## ZnC2O4 (space group P2_1/c)
r²SCAN+rVV10 results
V/N: 10.1 Å3/atom

## BiCuIn4Se8 (space group R3m)
r²SCAN+rVV10 results
electronic DOS at the Fermi energy: 0.027 per eV per atom

## CrOCl (space group Pmmn)
r²SCAN+U+rVV10 results
G: 35.7 GPa
Young modulus: 86.6 GPa
ν: 0.21
ρ: 3.62 g/cm^3
bulk modulus: 31.4 GPa
AU: 5.9
lab value: density = 3.5 g/cm³, bulk modulus = 29 GPa (orthorhombic FeOCl-type layered ambient phase, single crystal, single-crystal x-ray diffraction in diamond anvil cell)

## LiAl3H (space group P4/nmm)
r2SCAN meta-GGA results
V/N: 13.5 Å3/atom